Computed values

At the r²SCAN+rVV10 level, Sr3AsN (Pnma, no. 62) shows a mean Sr Bader volume of 20.4 Å^3, a mean As Bader volume of 48.0 Å^3 and a mean N Bader volume of 21.1 Å^3.
At the r²SCAN+rVV10 level, zircon VLuO4 (+0.8% equibiaxial strain in (001)) shows a strain energy of 1.423 meV atom⁻¹ and a half-trace of the in-plane stress tensor (compression negative) of 2.223 GPa.
According to DFT-r2SCAN, AlRuSc2 (Fm-3m, no. 225) has a scandium 3d occupation number per atom of 1.9, an occupied Sc 3d band centre relative to EF of -1.91 eV, a ruthenium 4d occupation number per atom of 7.4, an occupied Ru 4d band centre relative to EF of -2.07 eV, an aluminum 3p occupation number per atom of 2.6 and an occupied Al 3p band centre relative to EF of -2.32 eV.
According to DFT-r2SCAN, Nb3LaO8 (Pmma, no. 51) (wavelength: 633, thickness: 10) has a CIELAB a* of 13, a b* color value (+ yellow, − blue) of 1, a metric chroma (C*) of 13, a solar-weighted absorptance of a planar surface of 67 %, a visible light transmittance of a film 10 nm thick of 89 % and a hyperbolic bandwidth of 0.00 eV.
According to r²SCAN+rVV10, C15H17N3O4S (P2_1, no. 4) has a shortest H–N bond length of 1.03 Å, a shortest C–H bond length of 1.08 Å, a shortest O–N bond length of 1.22 Å, a shortest C–N bond length of 1.33 Å, a dNN(C–C) of 1.38 Å and a shortest O–S bond length of 1.44 Å.
At the DFT-r2SCAN level, SiSSe (Pmm2, no. 25) (remark: doubtful: it includes the strain energy of another functional's geometry) shows a ΔHf of -0.6 eV/atom.
According to r²SCAN+rVV10, SnInAgTe4 (I-4, no. 82) (evaluated at temperature T = 600 K) has a cubic force at classical thermal amplitudes (% of harmonic) of 30, a percentage contribution of four-phonon processes to the scattering of heat-carrying phonons of 26 and a percentage of κ_lat carried by phonon coherences of 8.
According to r²SCAN+rVV10, P6_3/mmc Zr(0001) on top of Pnma LaYO3(100) (remark: this method failed a lab check: work of separation) has a work per unit area to separate the interface into two free surfaces of 2.00 J m-2.
At the r²SCAN+rVV10 level, PdLaSb (P6_3mc, no. 186) shows a La 5d projected DOS at the Fermi level (states/eV per La atom) of 0.27, a La 4f projected DOS at the Fermi level (states/eV per La atom) of 0.013, a Pd 4d projected DOS at the Fermi level (states/eV per Pd atom) of 0.036, a Sb 5s projected DOS at the Fermi level (states/eV per Sb atom) of 0.002 and a Sb 5p projected DOS at the Fermi level (states/eV per Sb atom) of 0.024.
At the r²SCAN + SOC level, electron carriers in monoclinic Cu2SiS3 shows a S at carrier concentration 1e+18 cm⁻³ and T = 600 K of -556 uV/K, a S at carrier concentration 1e+19 cm⁻³ and T = 600 K of -367 uV/K, a S at carrier concentration 1e+20 cm⁻³ and T = 600 K of -224 uV/K and a S at carrier concentration 1e+21 cm⁻³ and T = 600 K of -122 uV/K.
At the r²SCAN+rVV10 level, the InP (1 1 0) surface (outermost layer InP, subsurface InP, from the bulk band edges) shows a surface ionization energy of 5.4 eV. When it is measured, the surface ionisation energy is 5.69 eV (zincblende, (110) face, 300 K, photoemission).
According to DFT-r2SCAN, Zn3Ti2Sc (P4/mmm, no. 123) has a bare Drude plasma energy of 2.69 eV, a position of the lowest plasmon resonance of 14.37 eV, a solar absorptance αs (opaque) of 46 %, a visible transmittance T_vis at a film thickness of 10 nm of 25 % and an average interband dielectric loss factor ε″ over the 800–2500 nm band of 28.
At the r²SCAN+rVV10 shifted to the HSE06 gap level, K2Cu2NpTe4 (C2/m) shows a calculated optical absorption onset relative to Eg of 0.19 eV.
At the DFT (LDA) level, layered perovskite TiSr2O4 shows a length of lattice vector a of 3.831 Å and a unit-cell edge length c of 12.365 Å. Experiment gives TiSr2O4 (I4/mmm) a = 3.89, c = 12.609 Å (tetragonal Ruddlesden-Popper n=1, ceramic, powder XRD).
At the r²SCAN+rVV10 level, SnIn4Te5 (I4/mmm, no. 139) shows an absorptive part of the interband relative permittivity at 0.5 eV of 44, an absorptive part of the interband relative permittivity at 0.75 eV of 32, an absorptive part of the interband relative permittivity at 1 eV of 13, an absorptive part of the interband relative permittivity at 1.25 eV of 7.5, an absorptive part of the interband relative permittivity at 1.5 eV of 7.5 and an absorptive part of the interband relative permittivity at 2 eV of 14.
At the DFT-r2SCAN level, Tl3Ho (Pm-3m, no. 221) shows a Vzz(Ho) of 0.00 ×10²¹ V/m², a Vzz(Tl) of 29.0 ×10²¹ V/m² and an EFG asymmetry parameter η at the Tl site of 0.00.
According to DFT-HSE06, ZnSnS2 (R3m, no. 160) (at 1 GPa) has a calculated direct band gap of 1.812 eV.
According to DFT-r2SCAN, Sn2Mn3CuS8 (R3m, no. 160) (evaluated at temperature T = 300 K) (remark: metallic, and in good metals electrons carry most of the heat; the lattice part leaves out scattering by electrons, so may be too high) has a lattice thermal conductivity κL of an individual 100 nm crystallite along the a axis of 2.0 W/m-K, a κL ∥ b (within one 100 nm grain) of 2.0 W/m-K and a κL ∥ c (within one 100 nm grain) of 2.2 W/m-K.
According to DFT-r2SCAN, La4Ir3 (I-43d) has a R(450 nm) of 58 %, a R(550 nm) of 50 %, a R(633 nm) of 50 % and a R(650 nm) of 51 %.
According to r²SCAN+rVV10, the (010) surface of RuSbAs (P21/c) has a surface energy γ of 1.5 J m-2.
According to DFT-r2SCAN, Al3ZnHf2 (R-3m, no. 166) has an incompressibility of 128 GPa.
At the r²SCAN+rVV10 level, Bi2Ba3 (P-3m1, no. 164) shows a Ba RMS displacement per axis at 298 K of 0.143 Å and a Bi RMS displacement per axis at 298 K of 0.125 Å.
At the DFT-r2SCAN level, Rh6Sn3B2Bi2 (P-62m) shows a plasma frequency of 2.83 eV, a vF,rms of 3.61 ×10⁵ m/s, a ρ0λ product of 24.7 ×10⁻¹⁶ Ω m², a ħω_p,min of 2.33 eV, a ħω_p (max) of 3.05 eV and a ρ × λ (best axis) of 22.0 ×10⁻¹⁶ Ω m².
At the DFT-PBEsol level, AuMnS2 (P2/c) shows an average volume per atom of 16 Å^3/atom.